Simulation summary

BaY₂GeN₄ [No. 63] was studied in DFT-r2SCAN, where its rms displacement along one axis at 0 K (Ba) equals 0.037 Å, its rms displacement along one axis at 0 K (Y) equals 0.034 Å, its rms displacement along one axis at 0 K (Ge) equals 0.034 Å and its rms displacement along one axis at 0 K (N) equals 0.057 Å.
Experimentally, C4H10NO5Re (Pca21) at ambient pressure has a volume of 9.40 Å³/atom (100 K, diffraction). C₄H₁₀NO₅Re [No. 29] (at p = 1.5 GPa) was studied in r2SCAN+D3(BJ), where its volume equals 8.5 Å³ per atom.
PtB [No. 164] was studied in PBEsol + spin-orbit coupling, where its highest phonon energy equals 85 meV.
a TaNi₂(001)/ThOTe(001) junction was studied in r2SCAN+rVV10 (remark: this method failed a lab check: work of separation), where its work of separation equals 1.36 J/m².
Within PET-MAD-S 1.6 (machine-learned potential), Na₃Li₃H₄At₂ [No. 21] is found to have a formation energy of -0.62 eV per atom.
The Hᵢ–Hᵢ complex in C [No. 227] was studied in DFT-HSE06 (remark: shallow levels aren't counted), where its only stable charge equals 0 e.
TaMoInC [No. 187] was studied in PBEsol+DMFT, where its largest lasting moment of a d shell in the paramagnet equals 0.095 μB, its largest instantaneous moment of a d shell equals 1.758 μB and its mass enhancement of the quasiparticles equals 1.074.
Within DFT-r2SCAN, NiAuSb₄ [No. 14] is found to have an elastic constant (C11) of 174 GPa, an elastic constant (C12) of 47.5 GPa, an elastic constant (C13) of 46.6 GPa, an elastic constant (C22) of 172 GPa, an elastic constant (C23) of 46.3 GPa and an elastic constant (C33) of 171 GPa.
NaV2Cl6 [C2/m] was studied in r2SCAN+U, where its mean Bader basin volume (Na) equals 9.6 Å³, its mean Bader basin volume (V) equals 10.2 Å³ and its mean Bader basin volume (Cl) equals 29.7 Å³.
Within DFT-r2SCAN, La₂Rh₄GeSi₃ [No. 115] is found to have a permittivity at 633 nm (ε1) of -3.3 and a permittivity at 633 nm (ε2) of 13.
C₁₂H₃₂O₂₂Yb₂ [No. 2] was studied in r2SCAN+rVV10 shifted to the HSE06 gap, where its onset of direct absorption at 1 per μm equals 4.90 eV, its theoretical onset above band gap equals 0.00 eV, its onset of direct absorption at 10 per μm equals 9.89 eV, its direct absorption at 589 nm equals 0.00 per μm and its efficiency of an ideal solar cell 0.5 μm thick by direct absorption equals 0.0 %.
MgAg₂SnSe₄ [No. 121] was studied in DFT-HSE06, where its formation energy equals -0.61 eV per atom.
In₄PBi₃ [No. 215] was studied in SG4, where its lowest optical phonon at the zone centre (negative if imaginary) equals 19.14 cm⁻¹.
Sr4Si4C3 [P21] was studied in DFT-r2SCAN, where its volume equals 22.9 Å³ per atom.
HfZr2SiO8 [I-42m] was studied in DFT (LDA), where its hole mass (harmonic mean over directions) equals 2.051 m_e.
K₂TbTmS₄ [No. 10] was studied in r2SCAN+rVV10, where its electron density of states mass equals 1.1 m_e, its effective density of conduction states at 300 K equals 3e+19 per cm³, its distance to the next conduction band equals 0.02 eV, its hole mass equals 0.85 m_e, its hole density of states mass equals 1.7 m_e and its effective density of valence states at 300 K equals 5.3e+19 per cm³.
YPaN₂Se [No. 107] was studied in r2SCAN shifted to the HSE06 gap, where its refractive index at 589 nm (across c) equals 3.26 and its refractive index at 589 nm (along c) equals 2.90.
Within DFT-r2SCAN, the Mo₂Ir₃B₅ (010) surface [No. 44] (terminated by a half-occupied layer of IrB, with Ir beneath) is found to have a surface energy of 2.91 J/m².
Ag₂ZrF₆ [No. 136] was studied in DFT-r2SCAN (remark: has imaginary modes), where its most imaginary phonon frequency equals -26 cm-1 and its highest phonon frequency equals 577 cm-1.
Within DFT-r2SCAN, LaPdGa₂Al [No. 119] is found to have a unscreened plasma energy of free electrons of 4.57 eV, a least unscreened plasma energy over polarisations of 4.44 eV, a lowest plasmon of 13.72 eV, a sunlight absorbed by an opaque piece of 44 %, a daylight through a 10 nm film of 27 % and a width of hyperbolic range of 0.00 eV.
Y₃Ag₂AuCu₃In₃ [No. 44] was studied in DFT-HSE06, where its theoretical band gap equals 0.00 eV.
Within DFT-PBEsol, In₄NPAs₂ [No. 160] (-2% uniaxial deformation along [11̄00]) is found to have a lowest optical phonon at the zone centre (negative if imaginary) of 32.08 cm⁻¹.
Within DFT-r2SCAN, BaSr₂GaO₄F [No. 140] is found to have a strongest Raman line of 660 cm-1, a strongest Raman line percent of area of 41, a strongest Raman line efficiency of 48 ×10⁻⁹ per cm per sr, a total Raman efficiency of 120 ×10⁻⁹ per cm per sr and a mean electronic permittivity of 3.43.
NbMnNi₁₄ [No. 123] was studied in DFT-r2SCAN, where its quadrupole coupling size (Mn) equals 5.76 MHz and its highest NQR line (Mn) equals 1.73 MHz.
HfNi₄Ru [No. 216] was studied in DFT-r2SCAN, where its net magnetic moment equals 0.44 μB per atom.
Within DFT-r2SCAN, amorphous Co79Hf15Mo6 (remark: a learned potential made the glass) is found to have a density of 10.4 g/cm³.
Within r2SCAN+SOC, FrLuSe₂ [No. 166] is found to have a mean electron effective mass of 0.43 electron masses.
Within SevenNet-0 (machine-learned potential), ScCa₂BiO₆ [No. 146] is found to have a lowest optical phonon at the zone centre (negative if imaginary) of 155.6 cm⁻¹.
Within DFT-r2SCAN, Au₈Al₂Ge [No. 12] is found to have a resistivity times mean free path along worst axis of 17.9 ×10⁻¹⁶ Ω m².
Within DFT-r2SCAN, a VB contact on Ge(111) is found to have an interface energy of 2.18 J/m².
Rb₃Cu₂CoF₉ [No. 5] was studied in r2SCAN+U, where its volume equals 14.0 Å³ per atom.
SrCa2Sc6O12 [P-3] was studied in DFT-r2SCAN, where its bulk modulus equals 159 GPa.